Simulation summary

DFT-HSE06 gives Ce4US5 (#87) a computed VBM–CBM gap of 0.00 eV. GW (G0W0@HSE06) gives La2TaNbO8 (C2) (-1.6% biaxial strain in the (100) plane) a computed VBM–CBM gap of 5.90 eV. DFT-r2SCAN predicts that LiNi2Si (#225) has a computed VBM–CBM gap of 0.00 eV. r²SCAN+rVV10 predicts that BaSc4Os2Sn (#99) has a computed VBM–CBM gap of 0.00 eV. HSEsol predicts that Sr3PtO4 (Pmma) has a computed VBM–CBM gap of 2.33 eV. DFT-HSE06 gives Ag2ZnMnO4 (#10) a computed VBM–CBM gap of 1.66 eV. DFT-HSE06 gives ordered RuGe0.25Si0.75 (#146) (8 GPa) a computed VBM–CBM gap of 0.71 eV. rSCAN gives Ni2In (Fd-3m) a computed VBM–CBM gap of 0.00 eV. CAM-B3LYP predicts that Na2ScBiSe2S2 (#10) has a computed VBM–CBM gap of 4.95 eV. DFT-r2SCAN gives YSc4Cu5 (P4/mmm) a computed VBM–CBM gap of 0.00 eV. DFT (LDA) predicts that dipotassium oxide (#166) has a computed VBM–CBM gap of 1.32 eV. r²SCAN+D3(BJ) predicts that 1T-TaTe2 (P-3m1) has a computed VBM–CBM gap of 0.00 eV. As measured, TaTe2 (C2/m) has a band gap of 0 eV (metallic, no gap). DFT-HSE06 predicts that ordered SnSe0.25S0.75 (#6) (-1.2% (010) biaxial strain) has a computed VBM–CBM gap of 0.77 eV. In the lab, SnSe0.25S0.75 (alloy, orthorhombic, Pnma) shows a smallest direct gap of 1.2 eV (film, UV-Vis transmission). DFT-PBEsol predicts that TiZn5 (Cmmm) (on the lattice of HfZn5) has a computed VBM–CBM gap of 0.00 eV. DFT-HSE06 predicts that Ag2AuSbS4 (#31) has a computed VBM–CBM gap of 1.49 eV. DD-RSH-CAM predicts that LiCdPS4 (#82) (in the LiCdPSe4 lattice) has a computed VBM–CBM gap of 4.56 eV. TPSS predicts that scandia (#160) has a computed VBM–CBM gap of 3.23 eV. In the lab, Sc2O3 (Ia-3) shows a band gap of 6.3 eV. r²SCAN+rVV10 gives CsCaGaS3 (#63) a computed VBM–CBM gap of 2.40 eV. DD-r²SCANH with spin-orbit coupling predicts that Ruddlesden–Popper Sr3Ti2O7 (I4/mmm) has a computed VBM–CBM gap of 4.08 eV. Experimentally, it has a band gap of 3.44 eV (powder, 295 K, diffuse reflectance). r²SCAN+rVV10 gives Rb4PoS (#166) a computed VBM–CBM gap of 1.74 eV. DFT-HSE06 gives Ni2PdSi (Cmcm) a computed VBM–CBM gap of 0.00 eV. TASK predicts that ilmenite lithium niobate (strained +3.6% in shear between [1-100] and [0001]) has a computed VBM–CBM gap of 5.00 eV. Experiment gives unstrained LiNbO3 (ferroelectric, R3c) an optical gap of 3.78 eV (direct, optical absorption). DFT-HSE06 gives RbAg2RhF6 (#148) (-0.8% (11-20) biaxial strain) a computed VBM–CBM gap of 3.62 eV. DFT-HSE06 gives CaB2C2 (#140) a computed VBM–CBM gap of 1.00 eV. HISS predicts that the (001) surface plane of CaCoF4 (#88) (10.9 Å thick layer) has a computed VBM–CBM gap of 6.56 eV. DFT-r2SCAN predicts that La2Fe2C3 (#12) has a computed VBM–CBM gap of 0.00 eV. r²SCAN+rVV10 predicts that clinopyroxene-type lithium metavanadate has a computed VBM–CBM gap of 3.41 eV. In the lab, it shows a band gap of 3.1 eV (powder, 295 K, diffuse reflectance). HISS predicts that Cr3Si-type triniobium aluminide (1.5 GPa) has a computed VBM–CBM gap of 0.00 eV. In the lab, Nb3Al (Pm-3n) at ambient pressure shows a band gap of 0 eV (a metal, no gap). optB86b-vdW gives CoAu4Ni2Cu (P4mm) a computed VBM–CBM gap of 0.00 eV. DFT-HSE06 gives ZrSnSe3 (#62) a computed VBM–CBM gap of 1.19 eV. Experiment gives ZrSnSe3 (Pnma) a band gap of 1.07 eV (orthorhombic needle-like phase, powder, diffuse reflectance). DFT-HSE06 gives cesium hexafluoroosmate(V) (#166) (in the FrOsF6 lattice) a computed VBM–CBM gap of 3.73 eV. DFT-HSE06 gives Ca3Sn2Te4 (#166) a computed VBM–CBM gap of 0.26 eV.